Simulation summary

HSE06 hybrid DFT run on trigonal BaZnO₂ [#152], -2.4% (101̄0) biaxial strain finished: calculated smallest direct gap = 4.053 eV, energy relative to the unstrained cell = 8.518 meV/atom, mean in-plane stress, positive in tension = -3.271 GPa
HSE06 hybrid DFT run on monoclinic ordered Sn₀.₇₅Ge₀.₂₅O [#6] finished: calculated smallest direct gap = 2.690 eV
r2SCAN meta-GGA run on monoclinic MgCu₂SiSeTe₃ [#8], under biaxial strain of +2.25% in the (001) plane, other dimensions fixed finished: calculated smallest direct gap = 0.900 eV
HSE06 hybrid DFT run on orthorhombic ordered BeCdS₀.₅Te₁.₅ [#25], in the Be₂Hg₂STe₃ lattice finished: calculated smallest direct gap = 1.911 eV
rev-vdW-DF2 run on rhombohedral La₂GeCl₂ [#166], +0.8% (0001) biaxial strain finished: calculated smallest direct gap = 0.509 eV
r2SCAN+D3(BJ) run on N2S3O [Cc], at 2 GPa finished: calculated smallest direct gap = 2.362 eV
GGA-PBEsol run on wurtzite CdS [P63mc], +2% uniaxial strain along [0001], other dimensions held finished: calculated smallest direct gap = 1.010 eV; vs lab value: unstrained CdS (P63mc): band gap 2.42 eV
HISS run on orthorhombic MnO₃Cl [#36], pressurized to 4 GPa finished: calculated smallest direct gap = 3.343 eV
HSE06 hybrid DFT run on tetragonal In₃Ga₂Al₂Sb₇ [#119] finished: calculated smallest direct gap = 0.778 eV
HSE06 hybrid DFT run on ZnGeTeO6 [P312] finished: calculated smallest direct gap = 4.071 eV
r2SCAN meta-GGA run on monoclinic Li₂InRhO₄ [#10] finished: calculated smallest direct gap = 1.692 eV
AM05 run on rhombohedral ordered Mg₀.₈Zn₀.₂S [#166] finished: calculated smallest direct gap = 2.216 eV